Simulation summary

- cubic Cs₂AgTcCl₆ in Fm-3m, No. 225: r2SCAN+rVV10 average volume per atom 27 Å3/atom
- hexagonal Li₅NCl₂ in P-6m2, No. 187: r2SCAN average volume per atom 14 Å3/atom
- tetragonal Rb₂HfI₆ in I4/m, No. 87: r2SCAN+rVV10 average volume per atom 42 Å3/atom
- orthorhombic ScTeCl in Pmmn, No. 59: PBE average volume per atom 32 Å3/atom
- tetragonal GdSF in P4/nmm, No. 129: PBE average volume per atom 17 Å3/atom [measured: volume 16.75 Å³/atom (diffraction)]
- Ti3ReC4 in R-3m: r2SCAN average volume per atom 10 Å3/atom
- rock-salt SrSe in Fm-3m, -1.5% biaxial strain in the (001) plane: PBEsol average volume per atom 29 Å3/atom [measured: unstrained SrSe (Fm-3m): volume 30.23 Å³/atom (diffraction)]
- Sn2Ge2STe3 in Cm: PBE average volume per atom 29 Å3/atom
- rhombohedral CsPb₇ in R-3m, No. 166: r2SCAN average volume per atom 37 Å3/atom
- orthorhombic BiNbO₄ in Cmc2₁, No. 36: HSE06 average volume per atom 14 Å3/atom [measured: BiNbO4 (P-1): volume 13.55 Å³/atom (diffraction)]
- hexagonal TiWCo₆ in P-6m2, No. 187: PET-OMat-S (machine-learned potential) average volume per atom 11 Å3/atom
- half-Heusler TiNiSn: PBEsol average volume per atom 17 Å3/atom [measured: volume 17.47 Å³/atom (diffraction)]